Calculated properties

Q: What does r2SCAN+rVV10+SOC give for Zn3PbSe4 (space group P-43m)?
A: The volume is 26.1 Å³ per atom.

Task: estimate the DFT-LDA result for ordered CuIn0.5Al0.5O2 (space group P2/m) (at 4.5 GPa).
Answer: volume 11.2 Å³ per atom

Q: What does r2SCAN meta-GGA give for SrZr4(AsO4)6 (space group R-3)?
A: The volume is 16.0 Å³ per atom.

Task: estimate the vdW-DF2 result for PbO (space group P63mc).
Answer: volume 24.1 Å³ per atom
When PbO (P4/nmm) is measured, the volume is 19.65 Å³/atom (30 K, diffraction).

Task: estimate the HSE06 hybrid DFT result for TiLa2CaO6 (space group P21/c).
Answer: volume 13.5 Å³ per atom

Q: What does r2SCAN meta-GGA give for TiV14W (space group Cmmm)?
A: The volume is 13.7 Å³ per atom.

Task: estimate the r2SCAN meta-GGA result for Mg2InPN4 (space group Pmn21).
Answer: volume 11.9 Å³ per atom

Q: What does r2SCAN+rVV10 give for Rb2FrI3 (space group P-3m1)?
A: The volume is 52.1 Å³ per atom.

Task: estimate the EAM (force field) result for Pt2Ag5Au5 (space group Pmmm) (+2% uniaxial strain along [010]).
Answer: volume 16.4 Å³ per atom

Q: What does PET-OMat-S (machine-learned potential) give for ScCaSb2 (space group I4/mmm) ((001) biaxial strain, ε = +2.4%)?
A: The volume is 29.7 Å³ per atom.

Task: estimate the MACE-MPA-0 (machine-learned potential) result for Ca3Fe2O5F2 (space group I4/mmm).
Answer: volume 13.0 Å³ per atom

Q: What does r2SCAN+rVV10 give for Ag2LiAsSe4 (space group I-4)?
A: The volume is 24.6 Å³ per atom.